First-principles data

compound  space group  case  functional  remark  result  experiment
Bi(HSeO3)(SeO3)  #36  -  r²SCAN  -  powder SHG coefficient 1.25 pm/V; maximum SHG coefficient d for parallel pump and harmonic polarizations 2.07 pm/V; Miller's delta 0.099 pm/V  -
AgCd2GaS4  #121  bands: hse06, direction: fastest, kelvin: 300, field: 100, length: 50, height: 1.02  ensemble Monte Carlo (on r2SCAN's valleys corrected by HSE06, with an input set by hand)  with an input chosen by hand  electron v_d,max 1.82 10⁷ cm/s; electron drift velocity reduction from E_peak to 2E_peak 35 %; electron drift velocity under an applied field of 100 kV/cm 1.29 10⁷ cm/s; transient electron drift velocity averaged over the initial 50 nm at 100 kV/cm 2.45 10⁷ cm/s  -
Tl8W3O13  P2  -  r²SCAN  -  formation enthalpy -1.6 eV per atom  -
Ca5Al2Si2N8  Pbcn  at 300 K  r²SCAN  -  frequency ω at which the normalized cumulative κ_L reaches 50% 72 cm^-1; frequency ω at which the normalized cumulative κ_L reaches 90% 271 cm^-1  -
1:2 ordered perovskite barium nickel niobate  -  -  GGA-PBEsol  -  maximum site-projected spin moment 1.559 μB  ordered moment = 1.81 μB (for Ni, 2 K, neutron powder diffraction)
LaPdAs  #194  electrons as charge carriers  HSE06+SOC  -  Seebeck coefficient S at room temperature and doping concentration 1e+19 cm⁻³ -10 μV/K; Seebeck coefficient S at room temperature and doping concentration 1e+20 cm⁻³ -17 μV/K; Seebeck coefficient S at room temperature and doping concentration 1e+21 cm⁻³ -37 μV/K  -
AlRhO3  #194  -  r2SCAN shifted to the HSE06 gap  -  direct optical absorption onset E_onset at 1 μm⁻¹ 3.89 eV; calculated blueshift of the absorption onset from the bandgap 0.04 eV; direct optical absorption onset E_onset at 10 μm⁻¹ 4.09 eV; direct optical absorption coefficient α at λ = 589 nm 0.00 per μm; photovoltaic efficiency limit of a 0.5 μm film from direct optical transitions 0.1 %  -
RhPtAl2  #65  -  HSE  without LO-TO splitting  highest Γ-point phonon frequency 342 cm^-1  -
K2C6(CN)  #156  -  r²SCAN  -  D_calc 1.92 g/cm3; energy relative to competing phases 46 meV per atom; cohesive energy E_c 6.12 eV per atom; electronic DOS g(E_F) 0.19 per eV per atom  -
Ba2MgB6O12  R-3  Li on Mg's site  HSE  further charges may be stable  (0/-1) charge transition level above the VBM 0.77 eV; (0/-1) charge transition level below the CBM 6.42 eV  -
Mn6CoRh  P4/mmm  -  r²SCAN  -  logarithmic volume derivative of the magnetic moment 0.87; bulk modulus B 99.5 GPa  -
YRh3B2  #191  Al-on-B substitution, 1-in-12 replacement  GGA-PBEsol  -  density of states within about 0.4 eV of the Fermi energy 0.376 states/eV per atom  -
KPdPS4  #140  -  r2SCAN+rVV10  -  mean Bader effective charge Q_B of K 0.84 e; mean Bader effective charge Q_B of Pd 0.39 e; mean Bader effective charge Q_B of P 1.50 e; mean Bader effective charge Q_B of S -0.68 e  -
zircon-type ScPO4  I41/amd  -  r²SCAN  -  mean Bader atomic volume of scandium 8.1 Å3; mean Bader atomic volume of phosphorus 2.7 Å3; mean Bader atomic volume of oxygen 13.0 Å3  -
Ba2CaSnS4  #10  -  r2SCAN+SOC  -  intrinsic conductivity per unit relaxation time (σ/τ) along the best-conducting principal axis at T = 900 K 0.00035 ×10¹⁸ per Ω m s; electrical conductivity divided by relaxation time (undoped, second-best conducting axis, 900 K) 0.00035 ×10¹⁸ per Ω m s; σ_3/τ (undoped, 900 K) 0.00028 ×10¹⁸ per Ω m s  -
Hf3NiIr2Zn2Al  Amm2  -  r²SCAN  -  V/N 16 Å^3/atom  -